BaCa2Pt (Cmcm); r2SCAN; principal component of the electric field gradient at the barium site: -5.75 ×10²¹ V/m²; EFG asymmetry parameter η at the Ba site: 0.55; magnitude of the Ba quadrupole coupling constant: 32.8 MHz; highest zero-field quadrupole resonance frequency of the Ba nuclei: 17.2 MHz; principal component of the electric field gradient at the calcium site: 1.10 ×10²¹ V/m²; EFG asymmetry parameter η at the Ca site: 0.25
MnTe2 (Cmce); HSE06; magnetic moment per atom: 1.05 μB/atom
rhombohedral HgIn(10-14) deposited on tetragonal CuGaTe$_2$(103); r²SCAN+rVV10 (remark: this method failed a lab check: work of separation); W$_{sep}$: 0.849 J m⁻²
Pd$_5$AgP (P4/mmm); r2SCAN; elastic shear modulus: 49 GPa; Young's modulus: 134 GPa
KUF$_6$ (R-3); HSE06; calculated band gap: 4.37 eV
Sr$_6$AmO$_8$ (Fm-3m); r2SCAN; absolute value of the spin moment μ$_S$ at the Am site (SOC included): 4.39 μB; total m$_s$ (with SOC): 4.84 μB per formula unit
K3Nb3O6(BO3)2 (P31m); r2SCAN; elastic stiffness C11: 294 GPa; elastic stiffness C12: 112 GPa; elastic stiffness C13: 66.9 GPa; elastic stiffness C33: 143 GPa; elastic stiffness C44: 21.8 GPa; elastic stiffness C15: -1.3 GPa
Sr$_6$PaO$_8$ (Fm-3m); r2SCAN; average net Bader charge per Sr atom: 1.55 e; average net Bader charge per Pa atom: 2.52 e; average net Bader charge per O atom: -1.48 e
zinc-blende BeS (F-43m); RS-DDH; calculated E$_g$ (direct): 7.135 eV
LiSrP (P-6m2), ε$_{biax}$ = +1.2% in the (11-20) plane; PBEsol; energy relative to the unstrained structure: 2.030 meV atom⁻¹; direction-averaged in-plane stress σ$_{ip}$ (positive for tension): 1.214 GPa
ZnTe (F-43m), zinc-on-tellurium antisite defect (ZnTe); HSE06; E(+/2+) - E$_{VBM}$: 0.83 eV; E$_{CBM}$ - E(+/2+): 1.49 eV; E(0/+) - E$_{VBM}$: 1.27 eV; E$_{CBM}$ - E(0/+): 1.05 eV; E(-/0) - E$_{VBM}$: 1.31 eV; E$_{CBM}$ - E(-/0): 1.01 eV
Mg$_5$MoRh$_6$ (Immm); r2SCAN; C$_{abs}$/V of a small sphere in water (400–700 nm): 12 μm²/μm³; C$_{abs}$/V of a small sphere in water (700–1350 nm): 4.7 μm²/μm³
ordered GaAs$_{0.25}$P$_{0.75}$ (P-43m), phosphorus-on-arsenic antisite defect (PAs), defect formation energy minimized over growth conditions; r²SCAN with HSE06 band edges; E$_{form}$ at the VBM (q = 0): -0.01 eV
Pb$_3$HgSe$_4$ (P4/mmm); GFN1-xTB (tight binding) (remark: without LO-TO splitting); highest phonon wavenumber at q = 0 (without LO–TO splitting): 185 cm-1
Cs2AgF4 (Cmce); r2SCAN; T$_C$: 16 K; mean-field ordering temperature: 82 K; paramagnetic Curie–Weiss temperature: 82 K; bandwidth of the spin-wave dispersion: 104 meV [observed: Curie temperature 15 K (roughly, by SQUID magnetometry, on a powder), Curie-Weiss temperature 30 K (from the paramagnetic susceptibility)]
6H-SiC (P6$_3$mc); r2SCAN; average linear TEC at T = 100 K: 0.2 ×10⁻⁶ K⁻¹; average linear TEC at T = 200 K: 1.2 ×10⁻⁶ K⁻¹; average linear TEC at T = 300 K: 2.5 ×10⁻⁶ K⁻¹; average linear TEC at T = 400 K: 3.4 ×10⁻⁶ K⁻¹; average linear TEC at T = 500 K: 4.0 ×10⁻⁶ K⁻¹; average linear TEC at T = 700 K: 4.7 ×10⁻⁶ K⁻¹ [observed: linear thermal expansion coefficient 4.8 10⁻⁶/K (6H)]
Sr2MgIn (Fm-3m); r2SCAN; electron occupation of the 5s subshell per indium atom: 1.6; In 5s-band center vs. E$_F$ (occupied states): -5.05 eV; electron occupation of the 5p subshell per indium atom: 3.5; In 5p-band center vs. E$_F$ (occupied states): -0.99 eV
RuPd4CoSi3 (Amm2); PBEsol; enthalpy of formation: -0.58 eV/atom
NiCu(0 1 0) slab (Pmmn), NiCu termination above NiCu; r2SCAN; atom-projected moment m of the Ni atoms closest to the surface: 0.84 μB
BaLaMn$_2$O$_5$ (P4/mmm); r²SCAN+U; unscreened plasma frequency: 2.63 eV; √⟨v_F²⟩: 6.66 ×10⁵ m/s; resistivity–mean free path product (ρλ): 47.2 ×10⁻¹⁶ Ω m²; minimum plasma frequency: 0.02 eV; ħω_p (max): 3.22 eV; resistivity–mean free path product along the best axis: 31.5 ×10⁻¹⁶ Ω m²
Zn$_2$V$_3$O$_8$ (P6$_3$mc); r²SCAN+U; energy above hull (E$_{hull}$): 35 meV atom⁻¹; mass density: 4.99 g/cm3
Ta7WC4 (Pm), Mo substituting for Ta (site 5 of 7), 1 in 14; HSE06; energy of substitution: 1.11 eV
moncheite (PtTe$_2$), -0.5% [11-20] uniaxial strain; LDA; lowest optical-branch frequency at the BZ center (negative for an imaginary mode): 102.2 cm-1
MgPdPt$_6$ (P4/mmm); r2SCAN; real dielectric function ε$_1$(633 nm): -19; dielectric loss factor ε″ at 633 nm wavelength: 22